DFT results

With HSE06 + SOC, we obtain for the CdTe–MgTe heterointerface, coherently strained to (001)-oriented CdSe$_{0.375}$Te$_{0.625}$ a CBO (MgTe − CdTe) of 1.024 eV, a VBO (CdTe − MgTe) of 0.752 eV, a calculated band gap of CdTe of 1.242 eV and a calculated band gap of MgTe of 3.018 eV.
Calculations on the NiGa/InP(001) metal-semiconductor junction with r2SCAN with HSE06 band edges (remark: this method failed a lab check: a barrier's change between two contacts on one III–V crystal; this method failed a lab check: a barrier's change between two nitrides or other such compounds on Si or Ge) yield an n-SBH of 0.43 eV and a p-SBH of 0.91 eV.
Calculations on Tl2CaFeCl6 (P21/c) with r2SCAN+U+rVV10 yield an energy above the hull (EAH) of 20 meV per atom, a D$_{calc}$ of 4.56 g cm⁻³ and a SOC-corrected formation energy of -1.619 eV/atom.
Measurements on Si0.5Ge0.5 (diamond-type random alloy, Fd-3m) find a highest zone-centre phonon of 490 cm⁻¹ (film, 300 K, Raman scattering). With HSE06, we obtain for SiGe (P-3m1) (remark: without LO-TO splitting) a top zone-centre optical mode of 487 cm-1.
Calculations on Hf$_6$PtAl$_2$ (P-62m) with PBEsol + SOC yield an energy below which phonons contribute half of the electrical resistivity at 77 K of 5.9 meV.
With r2SCAN with HSE06 band edges, we obtain for an O monovacancy (V$_\text{O}$) in Aurivillius-phase Bi$_2$W$_2$O$_9$ (Pbcn) (position 8d, fractional coordinates 0.25, 0.01, 0.41, growth limit with the lowest E$_{form}$ for this defect) (remark: further charges may be stable) a formation energy in the +2 charge state with the Fermi level at the valence band maximum of -4.08 eV, a formation energy in the +1 charge state with the Fermi level at the valence band maximum of -1.04 eV and a formation energy in the 0 charge state with the Fermi level at the valence band maximum of 1.53 eV.
Calculations on polydymite (Ni$_3$S$_4$) with r2SCAN yield a DOS(E$_F$) of 0.41 per eV per atom.
Calculations on Ta$_5$Ga$_3$ (I4/mcm) with r2SCAN yield a Ta 5d contribution to N(E$_F$) in states per eV per Ta atom of 0.74, a Ga 4s contribution to N(E$_F$) in states per eV per Ga atom of 0.016 and a Ga 4p contribution to N(E$_F$) in states per eV per Ga atom of 0.11.
Calculations on SrCaPbBr$_6$ (P4$_2$nm) with r2SCAN+rVV10 yield a formation energy per atom of -1.9 eV/atom.
Calculations on ScPt$_3$Al (Cmmm) with derived from r2SCAN and from the RPA on formation and cohesion (on r2SCAN's orbitals) yield an absolute deviation of the functional's formation energy E$_f$ from the RPA value of 0.03 eV/atom.
Calculations on the Fe$_6$CoSi(02-21) surface (R-3m) with r2SCAN yield a surface energy γ of 2.6 J/m².
Calculations on La2TiNbN5 (Cmc21) with r2SCAN shifted to the HSE06 gap yield a calculated energy difference ΔE (absorption onset minus band gap) of 0.43 eV, a direct-transition absorption onset at α = 10 × 10⁴ cm⁻¹ of 2.55 eV, a direct absorption coefficient at 589 nm of 5.1 per μm and an ideal PCE at 0.5 μm absorber thickness (direct transitions only) of 20.3 %.
Calculations on Na$_4$MgSi$_2$Se$_6$ (C2) with r2SCAN yield a max. phonon frequency of 534 cm-1, a ⟨ω$_{ph}$⟩ of 174 cm-1, a θ$_D$ (from mean phonon frequency) of 334 K, a width of the widest forbidden frequency range between phonon bands of 98 cm-1, a ZPVE of 32.4 meV per atom and a specific heat capacity at constant volume c$_V$ (T = 298 K) of 0.465 kJ/(kg K).
Calculations on As$_{21}$Ge$_{15}$Se$_{15}$Te$_{49}$ glass with r2SCAN+rVV10 (remark: a learned potential made the glass; its conductivities tend to be high) yield an amorphous limit of thermal conductivity (Cahill–Pohl) at 300 K of 0.25 W/m-K, a high-temperature limit of the Cahill-Pohl minimum thermal conductivity of 0.26 W/m-K, a speed of sound (longitudinal) of 2.25 km/s and a v$_T$ of 1.22 km/s.
With r2SCAN+U, we obtain for double perovskite Sm$_2$NiMnO$_6$ (remark: 4f levels left out; 4f moments left out) a rate of change of the band gap with pressure of 9.4 meV/GPa, a calculated volume deformation potential of the band gap a$_V$ of -1.74 eV, a relative change in magnetic moment per unit volumetric strain, (dM/M)/(dV/V) of 0.24 and a K of 185 GPa.
With r2SCAN+rVV10 with HSE06 band edges, we obtain for Mg on the In site (Mg$_\text{In}$) in ZnInGeAs$_3$ (Cm) (growth conditions giving the lowest defect formation energy) a formation energy in the 0 charge state with the Fermi level at the valence band maximum of 0.59 eV and a formation energy in the -1 charge state with the Fermi level at the valence band maximum of 0.63 eV.
Calculations on monoclinic Na2Ag2USe4 (No. 12) with r2SCAN yield a valence band effective density of states N$_v$ at 300 K of 7.8e+19 cm⁻³, a spacing between the uppermost valence band and the next one of like spin of 0.37 eV and a depth of the opposite-spin valence-band top below the VBM of 0.52 eV.
Calculations on Mg$_3$MoN$_4$ (Pmn2$_1$) (300 K) with r2SCAN yield a grain-interior phonon thermal conductivity parallel to a at 100 nm grain size of 17 W/m-K, a grain-interior phonon thermal conductivity parallel to b at 100 nm grain size of 13 W/m-K and a lattice contribution to the thermal conductivity along c within one grain of size 100 nm of 22 W/m-K.
With DD-RSH-CAM, we obtain for B on the Si site (B$_\text{Si}$) in SiSe$_2$ (I-42d) (remark: further charges may be stable) a charge-state transition level (0/−) referenced to the VBM of 0.86 eV and a charge-state transition level (0/−) under the CBM of 2.84 eV.
Calculations on a Ba$_2$SnO$_4$(001) (I4/mmm)/Al$_2$O$_3$(100) (C2/m) stack with r2SCAN+rVV10 with HSE06 band edges yield a VBO (Ba$_2$SnO$_4$ − Al$_2$O$_3$) of 0.52 eV and a CBO (Ba$_2$SnO$_4$ − Al$_2$O$_3$) of -1.70 eV.
Calculations on Co4Al3Ge (Im-3m) (double counting: fixed, kelvin: 600) with r2SCAN+DMFT at 600 K with a fixed double counting, paramagnetic yield a charge gap of the paramagnetic DMFT solution of 0.0 eV.
Calculations on CaSb$_2$O$_4$ (C2/m) with r2SCAN yield a median of the energy distribution of optical transitions of 6.703 eV.
With r2SCAN+rVV10 with HSE06 band edges, we obtain for a CaZn$_2$As$_2$(0001) (P-3m1)/Sb$_2$Te$_3$(0001) (R-3m) stack a VBO (CaZn$_2$As$_2$ − Sb$_2$Te$_3$) of 0.528 eV and a CBO (CaZn$_2$As$_2$ − Sb$_2$Te$_3$) of 1.53 eV.
With r2SCAN, we obtain for VCo5Ni6 (Immm) a magnetic polarization J of 1.03 T and a spin polarization at E$_F$ of -46 %.